DFT results

Q: What does r²SCAN give for antimony-121 Mössbauer spectra of Sc5Sb (Cmmm, no. 65)?
A: The isomer shift against InSb (Sb) is 2.09 mm/s, the quadrupole coupling (Sb) is -1.60 mm/s, the field gradient Vzz (Sb) is 3.66 ×10²¹ V/m² and the field gradient's asymmetry (Sb) is 0.06.

Task: estimate the r²SCAN result for Ba5Sn4 (C2/m, no. 12).
Answer: nearest neighbours (Sn–Sn) 2.97 Å and nearest neighbours (Ba–Sn) 3.59 Å

Q: What does r2SCAN+U give for double perovskite Ba2MnMoO6 (Fm-3m) (at 300 K)?
A: The cubic forces at classical thermal displacements percent of harmonic is 17, the four phonon percent of heat carrying phonons scattering is 14 and the tunnelling percent of conductivity is 10.

Q: What does r²SCAN give for CuCo2S4 (Fd-3m, no. 227)?
A: The colour CIELAB (L*) is 74, the colour CIELAB (a*) is -4, the colour CIELAB (b*) is 5 and the colour CIELAB (C*) is 7.

Task: estimate the r²SCAN result for LaMg6Ag4 (P-6m2, no. 187).
Answer: mean Bader basin volume (La) 27.3 Å³, mean Bader basin volume (Mg) 8.2 Å³ and mean Bader basin volume (Ag) 40.2 Å³

Task: estimate the r²SCAN result for ScPd8Cu2 (C2/m).
Answer: colour CIELAB (L*) 83, colour CIELAB (a*) 0.00, colour CIELAB (b*) 4 and colour CIELAB (C*) 4

Q: What does r²SCAN give for Tb2Fe3Si5 (P4/mnc, no. 128)?
A: The mean Bader basin volume (Tb) is 15.5 Å³, the mean Bader basin volume (Fe) is 12.7 Å³ and the mean Bader basin volume (Si) is 15.4 Å³.

Q: What does r²SCAN give for Hf2VNi9 (P4/mmm)?
A: The volume is 12 Å³/atom.

Task: estimate the r²SCAN result for AgBO2 (I-42d, no. 122) (remark: signs depend on the cell's orientation).
Answer: Pockels coefficient (r63) 1.34 pm/V and Pockels coefficient (r41) 0.71 pm/V

Task: estimate the r²SCAN result for HfTi2Ni2 (P4/mbm, no. 127).
Answer: quadrupole coupling size (Ti) 12.3 MHz, highest NQR line (Ti) 2.49 MHz, field gradient Vzz (Ni) -3.51 ×10²¹ V/m², field gradient's asymmetry (Ni) 0.97, quadrupole coupling size (Ni) 13.7 MHz and highest NQR line (Ni) 7.87 MHz

In the lab, KTi3Si2O(PO4)6 (P-31c) shows a volume of 13.62 Å³/atom (diffraction).
Q: What does r2SCAN+U give for KTi3Si2O(PO4)6 (P-31c)?
A: The volume is 14 Å³/atom.

Task: estimate the r²SCAN result for ordered Hf1.5Zr0.5N(111) (Pm, no. 6).
Answer: surface energy 2.1 J/m2

Task: estimate the HSE06 with r2SCAN's spin-orbit shift result for a vertical CdPSe3/WS2 heterostructure of monolayers.
Answer: computed lower sheet's gap 2.044 eV and computed upper sheet's gap 2.368 eV

Q: What does r2SCAN+U+rVV10 give for CsMoH2Br8 (P-1, no. 2)?
A: The electron mass (at 11° from [1−10]) is 0.96 m_e, the electron mass (at 12° from [110]) is 1.2 m_e and the electron mass (normal to the ab plane) is 6.7 m_e.

Q: What does r²SCAN give for HfFeSi (P-62m, no. 189)?
A: The shear modulus is 101 GPa and the Young's modulus is 249 GPa.

Task: estimate the r²SCAN result for Ti5Ga2C3 (R-3m, no. 166).
Answer: electrons per atom (filled shells, Ti 3d) 2.8, band centre from the Fermi level (filled shells, Ti 3d) -2.48 eV, electrons per atom (filled shells, Ga 4s) 1.2, band centre from the Fermi level (filled shells, Ga 4s) -5.81 eV, electrons per atom (filled shells, Ga 4p) 2.3 and band centre from the Fermi level (filled shells, Ga 4p) -2.43 eV